Calculated properties

Q: What does r2SCAN give for cubic KBaSb2O6 (Fm-3m)?
A: The ρ is 6.17 g/cm3, the E_compound − E_competing phases is 59 meV per atom, the cohesive energy is 4.47 eV atom⁻¹ and the DOS at the Fermi level is 0.07 per eV per atom.

Task: estimate the PBE result for ZrTiGe2 (R-3m).
Answer: DOS within ~0.2 eV of EF 0.277 states/eV per atom and mean Fermi velocity ⟨vF⟩ 3.924 10⁵ m/s

Q: What does r2SCAN give for tetragonal RbBeVS4 (I-4)?
A: The ρ is 2.62 g/cm3, the E_compound − E_competing phases is 23 meV per atom and the cohesive energy is 4.17 eV atom⁻¹.

Task: estimate the PBEsol result for tetragonal MoCoCu2 (P4mm).
Answer: orientation-averaged ρλ product 9.903 10⁻¹⁶ Ω m², ρλ figure of merit for basal-plane transport 7.901 10⁻¹⁶ Ω m², out-of-plane (c-axis) ρλ product 20.09 10⁻¹⁶ Ω m², Poisson's ratio νH in the Hill approximation 0.318, longitudinal acoustic velocity (polycrystalline average) 5.753 km/s and transverse elastic wave velocity in the polycrystal 2.972 km/s

Q: What does HSE06 give for monoclinic K2Ba4S5 (P2/m)?
A: The calculated minimum direct band gap is 2.72 eV.

Task: estimate the BLYP result for NbW3Si8 (Immm) (remark: doubtful: the average over energy may be far from the value at the Fermi level itself, and can even change the other way).
Answer: DOS within ~0.4 eV of EF 0.235 states/eV per atom

Q: What does PBE give for tetragonal NiRuAl2 (P4/mmm)?
A: The V/N is 13 Å³ per atom.

Task: estimate the r2SCAN result for MgZrS2 (P3m1).
Answer: ρ 4.23 g/cm3, E_compound − E_competing phases 42 meV per atom, cohesive energy 5.05 eV atom⁻¹ and DOS at the Fermi level 0.04 per eV per atom

Task: estimate the r2SCAN+rVV10 result for orthorhombic RbLuHgSe3 (Cmcm).
Answer: V/N 29 Å³ per atom

Task: estimate the VASP (PBEsol with hybrid band edges) result for synthetic diamond (C) grown at 1700 °C and containing boron impurities at 10^19.7 per cm³.
Answer: decimal logarithm of the hole number density per cubic centimetre 17.65, log10 dopant solubility [cm^-3] 19.76 and dopant chemical potential relative to saturation -0.0437 eV

Task: estimate the PBEsol result for 3C-SiC (F-43m) (uniaxial strain ε = +2% along [001]).
Answer: V/N 10 Å³ per atom
Experiment gives unstrained SiC (F-43m) a volume of 10.35 Å³/atom (diffraction).

Q: What does r2SCAN give for cubic LiMgSb (F-43m)?
A: The ρ is 3.99 g/cm3, the cohesive energy is 2.38 eV atom⁻¹ and the DOS at the Fermi level is 0.176 per eV per atom.

Q: What does r2SCAN, against HSE06's band edges give for H at an interstitial site in double perovskite Cs2AgInF6 (Fm-3m)?
A: The donor energy level below the bottom of the conduction band is 1.14 eV, the acceptor CTL w.r.t. VBM is 3.01 eV and the energy separation between the deepest defect level and the nearest band edge is 1.14 eV.

Task: estimate the LDA result for TlBiS2 (P63/mmc).
Answer: V/N 25 Å³ per atom
Experiment gives TlBiS2 (R-3m) a volume of 26.59 Å³/atom (295 K, diffraction).

Q: What does LDA give for tolbachite (CuCl2)?
A: The largest on-site spin moment is 0.041 μ_B.
Measurements on CuCl2 (C2/m) find an ordered moment of 0.5 μB (monoclinic layered, for Cu, 2 K, neutron powder diffraction).

Task: estimate the r2SCAN result for Y2Pt2Pb (P4/mbm).
Answer: bulk modulus B 103 GPa

Q: What does r2SCAN+D4 give for MoPTe (R-3m) (no spin)?
A: The ρ is 6.75 g/cm3.

Q: What does r2SCAN give for orthorhombic Hg2AlPSe2 (Imm2)?
A: The high-frequency dielectric constant ε∞ (r2SCAN) is 9.10.

Task: estimate the r2SCAN+rVV10, from the optical spectrum result for tetragonal Sr2As (I4/mmm).
Answer: Drude plasma energy ħω_p 1.54 eV

Task: estimate the r2SCAN result for an isolated sheet of HfTiSiGeTe8.
Answer: E_f -0.4 eV atom⁻¹

Task: estimate the r2SCAN result for NaCl (C2/m).
Answer: ρ 1.54 g/cm3, E_compound − E_competing phases 73 meV per atom and cohesive energy 3.21 eV atom⁻¹
When NaCl (Fm-3m) is measured, the cohesive energy is 640 kJ/mol (enthalpy of atomization). When NaCl (rock salt, Fm-3m) is measured, the density is 2.165 g/cm³.

Q: What does r2SCAN give for CsNbN2 (I-42d)?
A: The V/N is 21 Å³ per atom.

Q: What does VASP (PBE-D3) give for H2O bound to the (001) face of LiCl strained by +2%?
A: The binding energy Eb is 0.538 eV.

Task: estimate the PBEsol result for tetragonal ordered Ge0.75Sn0.25 (P-4m2) (remark: without LO-TO splitting).
Answer: highest Γ-point phonon frequency 254 1/cm